Computed values

r²SCAN with HSE06 band edges gives trigonal Bi2In4S9 (space group P-3c1) a p-type pinning level above the valence band edge of 0.46 eV and an n-type doping limit (E_CBM − E_F) of 0.31 eV.
r²SCAN+rVV10 gives triclinic C10H24Br6Ga2P2 (space group P-1) an atomic volume of 12.8 A^3/atom. As measured, it has a volume of 13.21 Å³/atom (120 K, diffraction).
r²SCAN+U+rVV10 predicts that monoclinic TlNiVBr6 (space group C2) has a magnetization M of 0.00 μ_B/atom.
r2SCAN meta-GGA gives Au2Be (space group I4/mmm) a colour parameter L* of 93, a CIELAB a* of -2, a CIELAB b* of 19 and a C*_ab of 19.
DFT (PBEsol) predicts that hexagonal BaHOI (space group P63mc) has a m_e* of 0.33 m₀.
HSE06+D3 gives orthorhombic Cs3Cu2I5 (space group Pnma) an enthalpy of formation of -1.16 eV/atom.
HISS gives EuAgSn3 (space group I4mm) a lowest optical phonon frequency at Γ (imaginary shown as negative) of 39.93 cm^-1.
r²SCAN+U predicts that the orthorhombic CaLaFeO4(001) surface (space group Cmc21) has a surface energy per unit area of 1.10 J/m2.